DFT results

crystal, space group, case, measured, functional, result
BiPt7Sb2, #139, -, -, r²SCAN, K_0 173 GPa
GeCu2O4, #70, -, "GeCu2O4 (I41/amd): ordered moment 0.89 μB (for Cu, 2 K, neutron powder diffraction)", PBEsol+SOC, largest local spin magnetic moment μ_spin 0.551 μB; max. abs. orbital moment on a single atom 0.033 μB
Nb2TaSiC4, #156, 4.5 GPa, -, PET-OMat-S (machine-learned potential), frequency of the lowest Γ-point optical mode (negative values denote imaginary frequencies) 51.34 1/cm
Mg3GeTe4, I-42m, -, -, SevenNet-0 (machine-learned potential), frequency of the lowest Γ-point optical mode (negative values denote imaginary frequencies) 39.12 1/cm
YScAl2N4, R3m, "Sr substituting for Y, 1 in 4", -, optPBE-vdW, calculated largest energy gap near the Fermi level 0.428 eV; calculated E_gap (HOMO-LUMO) 0.000 eV
ZnCo6Ta, #225, "double counting: fixed, bands: pbesol, kelvin: 600", -, "PBEsol+DMFT at 600 K with a fixed double counting, paramagnetic", "DMFT gap in the paramagnetic phase 0.0 eV; DMFT mass enhancement 2.15; Sommerfeld coefficient γ per formula unit from DMFT 87.4 mJ/(mol K²); largest long-time local moment (z component, paramagnetic DMFT) 0.61 μB; largest DMFT instantaneous local moment m_inst along the spin quantisation axis 1.52 μB"
InPd3Mg3, #166, -, -, r²SCAN, magnitude of the Pd quadrupole coupling constant 125 MHz; highest NQR transition frequency for Pd 37.4 MHz; principal component of the electric field gradient at the indium site 13.7 ×10²¹ V/m²; asymmetry parameter of the electric field gradient at In 0.00; magnitude of the In quadrupole coupling constant 255 MHz; highest NQR transition frequency for In 42.5 MHz
Mn2O3, #148, -1% biaxial strain parallel to (0001), -, r²SCAN, net magnetic moment μ 1.6 μ_B/atom
KCuO2, Cmcm, -, -, r²SCAN, B/G 2.13; P-wave velocity V_P 4.53 km s⁻¹; transverse speed of sound 2.43 km s⁻¹; Debye sound velocity v_D 2.72 km s⁻¹; θ_Debye 313 K; lower limit of lattice thermal conductivity 0.78 W/(m·K)
CoTi6Sb2, #189, -, -, r²SCAN, logarithmic volume derivative of the magnetic moment 7.78; hydrostatic bulk modulus 120 GPa
AlCo2MnSc2, #12, -, -, GGA-PBEsol, average DOS within approximately ±0.4 eV of the Fermi level 1.013 states/eV per atom; spin polarisation near the Fermi level -18.09 %; largest local spin magnetic moment μ_spin 2.049 μB; formation energy referenced to the R-3m phases of Sc2Mn3Al and Sc2Co3Al -1.725 meV atom⁻¹
InZn3LaCa, #156, lattice fixed to that of BaLaZn3In, -, vdW-DF2, average DOS within approximately ±0.2 eV of the Fermi level 0.976 states/eV per atom
Ga2AsSb (001)–Pd3B interface, -, -, -, r²SCAN, interface energy -0.06 J/m^2
dolomite CaMgC2O6, #148, -, "density 2.85 g/cm³ (dolomite, 298 K)", r²SCAN, density 2.88 g/cm^3; formation energy with respect to competing phases -6 meV atom⁻¹; atomisation energy per atom 5.93 eV atom⁻¹
Zr3Ba2S8, #12, -, -, GW (G0W0 from r2SCAN), calculated energy band gap 2.7 eV
Hg2Ni2Mg3, #65, -, -, r2SCAN+rVV10, net magnetic moment μ 0.0 μ_B/atom